Simulation summary

compound & space group & functional & remark & result & expt. \\
\hline
anatase HfO2 & I41/amd & r²SCAN & - & frequency of the highest phonon mode 807 cm^-1; highest longitudinal-optic mode frequency at the Brillouin zone centre 772 cm^-1; mean vibrational frequency 356 cm^-1; θ_D (from mean phonon frequency) 684 K; largest phonon DOS gap 0 cm^-1; vibrational energy at 0 K 66.3 meV per atom & HfO2 (P21/c): Debye temperature = 484 K (polycrystal, from elastic constants, from sonic-resonance elastic moduli) \\
Ag2HgGeTe2Se2 & No. 5 & r²SCAN+rVV10 & may be too low, without LO-TO splitting & frequency of the highest phonon mode 271 cm^-1 & - \\
RbCdPO4 & P21/m & r²SCAN & - & frequency of the highest phonon mode 1095 cm^-1; highest longitudinal-optic mode frequency at the Brillouin zone centre 1095 cm^-1; mean vibrational frequency 386 cm^-1; θ_D (from mean phonon frequency) 741 K; largest phonon DOS gap 290 cm^-1; vibrational energy at 0 K 71.9 meV per atom & - \\
Bi4Te3S3 & No. 160 & r²SCAN+rVV10 & - & frequency of the highest phonon mode 239 cm^-1; mean vibrational frequency 112 cm^-1; θ_D (from mean phonon frequency) 214 K; largest phonon DOS gap 0 cm^-1; vibrational energy at 0 K 20.7 meV per atom; c_v at 298 K 0.184 J/g·K & - \\
Hf2TiPt4Sb4 & No. 121 & r²SCAN & - & frequency of the highest phonon mode 262 cm^-1; highest longitudinal-optic mode frequency at the Brillouin zone centre 261 cm^-1; mean vibrational frequency 143 cm^-1; θ_D (from mean phonon frequency) 275 K; largest phonon DOS gap 48 cm^-1; vibrational energy at 0 K 26.6 meV per atom & - \\
U4FeGa12 & No. 229 & r²SCAN & - & frequency of the highest phonon mode 249 cm^-1; mean vibrational frequency 139 cm^-1; θ_D (from mean phonon frequency) 266 K; largest phonon DOS gap 55 cm^-1; vibrational energy at 0 K 25.8 meV per atom; c_v at 298 K 0.221 J/g·K & - \\
Sr3Ca5Te8 & No. 166 & r²SCAN+rVV10 & - & frequency of the highest phonon mode 219 cm^-1; highest longitudinal-optic mode frequency at the Brillouin zone centre 219 cm^-1; mean vibrational frequency 115 cm^-1; θ_D (from mean phonon frequency) 221 K; largest phonon DOS gap 0 cm^-1; vibrational energy at 0 K 21.4 meV per atom & - \\
YInF6 & No. 225 & r²SCAN & has imaginary modes & frequency of the highest phonon mode 618 cm^-1 & - \\